Computed values

According to HSE06, as a correction to r2SCAN+rVV10, the (01-12) surface plane of BeCO₃ [P3₁21] has a surface IP (HSE06) of 9.16 eV and a depth of the HSE06 conduction band minimum below the vacuum level of 1.10 eV.
According to r2SCAN, Sc2CO [C2/c] has a formation energy of -2.1 eV per atom.
At the r2SCAN+rVV10 level, Cs2AgSbSe4 [Fddd] shows a bulk modulus K of 14 GPa.
At the r2SCAN with spin–orbit coupling level, BaSn(AsO₄)₂ [P-3] shows a valence-band spin splitting Δ_v of 0.00 meV, a valence-band spin-splitting coefficient α of 0.00 eV Å, a CB spin splitting of 0.00 meV and a k-linear conduction-band spin-splitting coefficient of 0.00 eV Å.
At the r2SCAN+rVV10 level, Cs₃Ca₂InCl₉ [P-3m1] shows an E_above_hull of 62 meV per atom, an E_coh of 3.75 eV per atom and a mass density of 3.24 g/cm³.
At the r2SCAN+D4 level, Y-CsSnI₃ shows a lattice parameter along the a axis of 10.505 Å, a b-axis lattice constant of 4.745 Å and a lattice constant c of 17.835 Å. When it is measured, a = 10.35, b = 4.763, c = 17.684 Å (300 K, diffraction, on the paper's own axes).
At the r2SCAN level, La3Rh4Ge4 [Immm] shows a worst-axis resistivity scaling figure of merit ρ_0 × λ of 50.9 ×10⁻¹⁶ Ω m².
According to r2SCAN, CsLiPdF6 [P312] has an electric field gradient (EFG) V_zz at cesium nuclei of -15.6 ×10²¹ V/m², an asymmetry parameter of the electric field gradient at Cs of 0.00, a magnitude of the Cs quadrupole coupling constant of 1.29 MHz, a highest zero-field quadrupole resonance frequency of the Cs nuclei of 0.277 MHz, an electric field gradient (EFG) V_zz at lithium nuclei of 0.021 ×10²¹ V/m² and an asymmetry parameter of the electric field gradient at Li of 0.00.